Computed values

trigonal NaAgNpCl6 in P-31c, no. 163
functional: r²SCAN+U
onset of opposite-spin states below the top of the valence band: 0.01 eV
E_CBM(opposite spin) − E_CBM: 0.73 eV

tetragonal AuAlS2 in I-42d, no. 122
functional: WC
reciprocal of the direction-averaged inverse hole effective mass: 0.451 m_e

L12 FePd3 in Pm-3m, +4.5% biaxial strain in the (110) plane, other dimensions held
functional: DFT-r2SCAN
avg. NN distance rNN: 2.730 Å
d_min(Pd–first shell): 2.730 Å
distance from Pd to its farthest first-shell neighbor: 2.852 Å

trigonal Ca3Al3NbSi2O14 in P321, no. 150, lanthanum atom occupying a calcium lattice site (La_Ca), growth conditions most conducive to defect formation
functional: r²SCAN with HSE06 band edges
remark: further charges may be stable
midgap formation energy: -1.05 eV

monoclinic La2SiO5 in P21/c, no. 14, electrons in the conduction band
functional: r²SCAN + SOC
peak relaxation-time-normalized power factor at 300 K: 10 ×10¹⁰ W/(m K² s)
peak relaxation-time-normalized power factor at 600 K: 14 ×10¹⁰ W/(m K² s)
peak relaxation-time-normalized power factor at 900 K: 14 ×10¹⁰ W/(m K² s)

monoclinic Y2Co2SnGeC in Cm, no. 8
functional: DFT-r2SCAN
elastic shear modulus: 56.5 GPa
modulus of elasticity in tension: 144 GPa
Poisson's ratio σ: 0.27
density: 6.83 g cm⁻³
bulk modulus: 105 GPa
A^U: 0.65

orthorhombic AcH(CN2) in Cmcm, no. 63
functional: DFT-r2SCAN
number of 2p electrons per nitrogen atom in filled states: 3.7
nitrogen 2p band centre (filled states only, valence band top at zero): -3.25 eV
number of 1s electrons per hydrogen atom in filled states: 1.2
hydrogen 1s band centre (filled states only, valence band top at zero): -0.76 eV

monoclinic BaLaBr5 in C2/c, no. 15
functional: DFT-HSE06
theoretical smallest direct gap: 4.52 eV
theoretical band gap with SOC: 4.35 eV
theoretical minimum vertical band gap in the presence of SOC: 4.43 eV

tetragonal Mn2Co2NiPtGa2 in P-4m2, no. 115
functional: DFT-r2SCAN
second-order elastic constant C11: 319 GPa
second-order elastic constant C12: 66.2 GPa
second-order elastic constant C13: 149 GPa
second-order elastic constant C33: 241 GPa
second-order elastic constant C44: 128 GPa
second-order elastic constant C66: 45.8 GPa

Cu2ZnSnS4 in Pmn21, Zn 2p3/2 core level
functional: DFT-HSE06
electron binding energy with the valence band edge Ev taken as zero: 1018.80 eV

orthorhombic TaIr2Ge2 in Pnnm, no. 58
functional: DFT-r2SCAN
elastic shear modulus: 121 GPa
modulus of elasticity in tension: 309 GPa
Poisson's ratio σ: 0.27
density: 15.1 g cm⁻³
bulk modulus: 224 GPa
A^U: 0.11

monoclinic Sc2AlN3 in P21/m, no. 11
functional: DFT-r2SCAN
density: 4.219 g cm⁻³
avg. NN distance rNN: 2.143 Å
a-axis length: 5.358 Å
length of lattice vector b: 3.087 Å
c lattice constant: 7.563 Å
∠(a, c) of the conventional cell: 90.48 degrees

rhombohedral Cd2TiF6 in R-3, no. 148
functional: r²SCAN+U
net magnetic moment μ: 0.00 μ_B/atom

orthorhombic YPdZn in Cmcm, no. 63
functional: DFT-HSE06
average DOS within approximately ±0.2 eV of the Fermi level: 0.445 states/eV per atom

BiRhO3 in Pnma
functional: DFT-r2SCAN
high-frequency dielectric constant: 12.0
optical refractive index: 3.46
double refraction: 0.279
below-bandgap Fresnel reflectance: 0.304
electronic dipole polarizability: 11.4 Å³ per formula unit
highest polar LO phonon frequency: 578 cm⁻¹

delafossite PdCoO2 in R-3m, no. 166, under +2.4% shear between [11-20] and [0001]
functional: DFT-r2SCAN
electron-phonon coupling constant λ: 0.061
mean free path le of conduction electrons at 300 K: 49.03 nm

orthorhombic Zn2VN3 in Cmc21, no. 36, lithium atom occupying a zinc lattice site (Li_Zn)
functional: r²SCAN with HSE06 band edges
acceptor ionization energy (0/−): 0.06 eV
(0/−) CTL below the CBM: 2.29 eV

orthorhombic Pd5Ni4 in Immm, no. 71
functional: MEAM (force field)
average volume per atom: 13.3 Å^3/atom

orthorhombic Rb2S5 in P212121, no. 19
functional: r²SCAN+rVV10 and r²SCAN
second-order elastic constant C11: 27.9 GPa
second-order elastic constant C12: 10.0 GPa
second-order elastic constant C13: 9.8 GPa
second-order elastic constant C22: 36.4 GPa
second-order elastic constant C23: 9.2 GPa
second-order elastic constant C33: 26.1 GPa

tetragonal Sc3TiIr4 in P4/mmm, no. 123
functional: DFT-r2SCAN
Fermi-level density of states: 0.41 per eV per atom

cubic Sr11Ga4Sn3 in Fm-3m, no. 225
functional: DFT-r2SCAN
density of states at the Fermi energy including spin-orbit interaction: 0.41 per eV per atom

hexagonal Sb2Te in P-3m1, dilute V solute
functional: r²SCAN+rVV10
remark: it replaces Sb
dissolution energy at saturation: 0.07 eV
solute relaxation volume: -14.9 Å³ per solute atom
solute magnetic moment: 2.5 μB

amorphous 66Ga2O3–34In2O3 (mol%)
functional: r²SCAN+rVV10
remark: a learned potential made the glass; this method failed its lab check; its conductivities tend to be low
κ at 300 K in the Allen-Feldman model: 0.829 W/(m·K)
thermal diffusivity at 300 K: 0.326 mm²/s

monoclinic V9W (010) surface in P21/m, no. 11, film 4.2 angstroms in thickness
functional: r²SCAN+SOC
remark: doubtful: it includes the strain energy of another functional's geometry
surface energy γ: 2.78 J/m2

trigonal Co6N in P-31m, no. 162
functional: MACE-MPA-0 (machine-learned potential)
remark: without LO-TO splitting
highest optical phonon frequency at Γ: 475 cm⁻¹

21R-SiC in R3m, no. 160, uniaxial strain ε = -3% along [1-100]
functional: Tersoff (force field)
average volume per atom: 10.2 Å^3/atom
measured: unstrained SiC (P3m1): volume 10.33 Å³/atom (diffraction)

La4Sb2PTe in P2/m
functional: r²SCAN+rVV10
Te 5p-band center vs. EF (occupied states): -3.78 eV

tetragonal CaPd2F11 in I4/mcm, no. 140
functional: DFT-r2SCAN
mean Bader effective charge QB of Ca: 1.75 e
mean Bader effective charge QB of Pd: 2.02 e
mean Bader effective charge QB of F: -0.53 e

a-Hf12.5Al25O62.5, arsenic atom occupying a hafnium site (As_Hf), average over sites, Fermi level at the valence band maximum, elemental references black arsenic and hcp hafnium
functional: DFT-r2SCAN
remark: the same calculation in HSE06 failed its lab check; a learned potential made the glass
formation energy for q = +1: 6.74 eV
formation energy for q = 0: 8.79 eV
formation energy for q = -1: 10.16 eV

monoclinic Ti2TaMo6 in C2/m, no. 12, neutral vacancy on the molybdenum sublattice (V_Mo) (14-fold site), 27-site supercell, all Δμ = 0 relative to the elemental phases
functional: DFT-PBEsol
defect formation enthalpy ΔHf: 3.66 eV

trigonal Ag2NiO3 in P-3m1, no. 164
functional: DFT-r2SCAN
mean Ag spin magnetic moment including the spin polarization it induces: 0.59 μB
mean Ni spin magnetic moment including the spin polarization it induces: 1.18 μB

Ba3Al2As4 in Pnma, (001) surface, ending in As over 2 Al, from the bulk band edges
functional: r²SCAN+rVV10
valence band maximum below the vacuum level: 4.90 eV